Measured properties

| compound | cell volume V, measured |
|---|---|
| CoSi (cubic, P213, 8 atoms per cell) | 87.79 Å³, or 10.97 Å³ per atom |
| CeAgSb2 (tetragonal ZrCuSi2 type, P4/nmm, 8 atoms per cell) | 203.7 Å³, or 25.46 Å³ per atom |
| Ti3Au (L1_2, Pm-3m, 4 atoms per cell) | 68.72 Å³, or 17.18 Å³ per atom |
| Nd3Si2ClO8 (Pnma, Z = 4, diffraction) | 813.3 Å³, or 14.52 Å³ per atom |
| K2Ni3S4 (Fddd, Z = 8, single crystal, single-crystal diffraction) | 1497 Å³, or 20.80 Å³ per atom |
| PrBa2SbO6 (Fm-3m, Z = 4) | 629.9 Å³, or 15.75 Å³ per atom |
| KC3O3N9H4 (P-1, Z = 4, 200 K, diffraction) | 937.8 Å³, or 11.72 Å³ per atom |
| Li8GeO6 (P63cm, Z = 2, diffraction) | 281 Å³, or 9.37 Å³ per atom |